Calculated properties

LiSrN [P4_2/mmc, no. 131] / r²SCAN+rVV10 / theoretical lowest direct bandgap 1.20 eV
IrTeBr [P6_3mc, no. 186] / HSE06 / theoretical lowest direct bandgap 2.34 eV
TlAgSe [Pnma, no. 62] / HSE06+D3 / theoretical lowest direct bandgap 1.00 eV / D_calc 9.33 g/cm3 / decomposition energy (negative if stable) -21 meV/atom [lab value: density = 8.93 g/cm³ (TiNiSi type, X-ray diffraction)]
PbZr(BO3)2 [R-3, no. 148] / HSE06 / theoretical lowest direct bandgap 5.56 eV
samarium oxybromide [P4/nmm, no. 129] / HSE06 (remark: 4f levels left out) / theoretical lowest direct bandgap 5.53 eV
MgSnAsP [I212121] / HSE06 / theoretical lowest direct bandgap 1.72 eV
LuAP [C2/c, no. 15] / HSE06 / theoretical lowest direct bandgap 6.03 eV / D_calc 6.75 g/cm3 / decomposition energy (negative if stable) 54 meV/atom [lab value: LuAlO3 (perovskite, Pnma): density = 8.3 g/cm³ (single crystal, Ce-activated)]
LiThRhPb [F-43m, no. 216] / HSE06 / theoretical lowest direct bandgap 1.41 eV
europium orthosilicate [C2/m, no. 12] / r2SCAN / theoretical lowest direct bandgap 0.40 eV [lab value: Eu2SiO4 (P21/c): band gap = 2.5 eV (295 K, optical absorption edge)]
InTeBr [P2_1/c, no. 14] / HSE06 / theoretical lowest direct bandgap 2.52 eV
CsLuInF7 [Amm2, no. 38] / HSE06 / theoretical lowest direct bandgap 6.97 eV / D_calc 5.56 g/cm3 / decomposition energy (negative if stable) -12 meV/atom
KBiP2S6 [Pc, no. 7] / HSE06 / theoretical lowest direct bandgap 2.19 eV [lab value: KBiP2S6 (P21): band gap = 2.3 eV (powder, 295 K, UV-vis diffuse reflectance)]